First-principles data

When Ga_Al-N_O in corundum (alumina) is calculated with PBE0 (remark: Ga_Al–N_O(+4) may not be converged; N_O(+4) may not be converged), the E_bind for (Ga_Al–N_O)^{4+} from Ga_Al^{0} + N_O^{4+} (energy cost of separating the pair) is 0.30 eV.
We ran r²SCAN on CaCu2O3 in Cmmm and found that its rate of change of the band gap with pressure is 1.0 meV/GPa, its calculated derivative of the band gap with respect to ln V is -0.10 eV, its calculated derivative of the smallest direct gap with respect to ln V is -0.26 eV, its d ln M/d ln V is 0.13 and its bulk modulus B is 99.1 GPa.
We ran r²SCAN on AgFeS2 in I-42d and found that its volume per atom is 20.8 Å³/atom. In experiments on it, the volume is 20.04 Å³/atom (diffraction).
We ran r2SCAN+rVV10 on orthorhombic BaCeCl8Tl2 in No. 47 and found that its volume per atom is 30.0 Å³/atom.
We ran HSE06 + SOC on mobile electrons in monoclinic Ag3F7Hf in No. 8 and found that its Seebeck coefficient S at T = 300 K and doping concentration 1e+18 cm⁻³ is -441 μV/K, its Seebeck coefficient S at T = 300 K and doping concentration 1e+19 cm⁻³ is -248 μV/K, its Seebeck coefficient S at T = 300 K and doping concentration 1e+20 cm⁻³ is -88 μV/K and its Seebeck coefficient S at T = 300 K and doping concentration 1e+21 cm⁻³ is -21 μV/K.
We ran r²SCAN on LaFe6Si6 in P6/mmm and found that its volume per atom is 13.6 Å³/atom.
We ran r2SCAN+rVV10 on the Sb(0001)/ThO2(110) interface (remark: this method failed a lab check: a work of adhesion's change between two substrates) and found that its interfacial work of separation is 0.410 J m⁻², its Wad (capped at 2γ_metal) is 0.406 J m⁻² and its contact angle (CA) is 69.4 °.
When tetragonal AgLa5Se8 in No. 82 is calculated with r²SCAN (remark: signs depend on the cell's orientation), the second-order non-linear optical coefficient d14 is 8.46 pm/V and the second-order non-linear optical coefficient d31 is 1.38 pm/V.
When monoclinic Pb6S5Se in No. 12 is calculated with r2SCAN+rVV10, the formation energy relative to the convex hull is 3 meV atom⁻¹, the cohesive energy is 3.73 eV/atom, the density is 7.69 g/cm^3 and the SOC-corrected formation energy is -0.550 eV/atom.
When tetragonal B4Ru4U in No. 142 is calculated with r²SCAN, the distance between nearest boron atoms is 1.78 angstrom, the minimum ruthenium–boron bond distance d_min is 2.13 angstrom and the minimum uranium–ruthenium bond distance d_min is 2.90 angstrom.
We ran r2SCAN + SOC on mobile electrons in orthorhombic BiIn2S4 in No. 74 (remark: The undoped crystal's own electrons and holes change the coefficient by 10 μV/K or more up to 10²¹ per cm³ at 300 K, up to 10²¹ at 600 K and up to 10²¹ at 900 K, and the second set's often at heavier doping and lower temperature too. Those values hang on the overlap, and on giving electrons and holes the same relaxation time. r2SCAN can close a real gap. HSE06 gives these bands no gap) and found that its maximum power factor divided by relaxation time at 300 K is 0.16 ×10¹⁰ W/(m K² s), its maximum power factor divided by relaxation time at 600 K is 0.67 ×10¹⁰ W/(m K² s) and its maximum power factor divided by relaxation time at 900 K is 1.6 ×10¹⁰ W/(m K² s).
We ran r²SCAN on monoclinic HIO6Ra2 in No. 8 and found that its ΔHf is -1.70 eV/atom.
We ran r²SCAN on tetragonal AgPd3Sc4 in No. 123 and found that its interband contribution to ε2 at 0.5 eV is 41, its interband contribution to ε2 at 0.75 eV is 21, its interband contribution to ε2 at 1 eV is 17, its interband contribution to ε2 at 1.25 eV is 10, its interband contribution to ε2 at 1.5 eV is 6.6 and its interband contribution to ε2 at 2 eV is 5.1.
We ran r2SCAN+rVV10 on monoclinic K3La2ScTe6 in No. 12 and found that its Sc quadrupolar coupling constant CQ (absolute value) is 1.51 MHz and its maximum scandium nuclear quadrupole resonance (NQR) frequency is 0.322 MHz.
When monoclinic CrSbSe4 in No. 12 is calculated with r2SCAN+rVV10, the d ln M/d ln V is 0.33 and the bulk modulus B is 31.5 GPa.
We ran PBEsol on orthorhombic Ni3P3Zr2 in No. 62 and found that its superconducting critical temperature Tc at μ* = 0.10 is 0.43 K and its superconducting critical temperature Tc at μ* = 0.16 is 0.00 K.
When orthorhombic ordered InP0.875As0.125 in No. 42 is calculated with r²SCAN, the direction-averaged hole mass mh (harmonic mean) is 0.150 m0.
When the (101) face of monoclinic As3Cd2PSi2 in No. 5 (outermost layer As, subsurface Cd2Si2AsP) is calculated with r²SCAN, the surface energy γ is 0.69 J m⁻².
We ran r2SCAN+rVV10 on CdF2(111) on a ZnO(0001)A substrate and found that its interfacial work of separation is 1.33 J m⁻², its shortest interatomic distance across the interface is 1.95 angstrom and its interface dipole potential step ΔV is 0.169 eV.
When the (021) face of monoclinic C12H10MgO5S in No. 15 (outermost layer 2 H, subsurface a half layer of H2O2 and C2HO) is calculated with r2SCAN+rVV10, the surface energy γ is 0.25 J m⁻².
When the (31-1) face of monoclinic Ca2O8V3 in No. 12 is calculated with r2SCAN+rVV10, the surface energy γ is 0.81 J m⁻².
We ran r²SCAN on orthorhombic BiHf2LuPt3Sn2 in No. 44 and found that its ΔHf is -1.06 eV/atom.
When tetragonal MgNb4Ru5 in No. 123 is calculated with r²SCAN, the minimum niobium–ruthenium bond distance d_min is 2.63 angstrom and the minimum magnesium–ruthenium bond distance d_min is 2.80 angstrom.
We ran HSE06 on the point defect Ce_Hf in triclinic ordered Hf0.5Ti0.5O2 in No. 2 and found that its photoluminescence linewidth at 300 K for recombination of a valence-band hole with the defect in charge state -1 is 0.68 eV.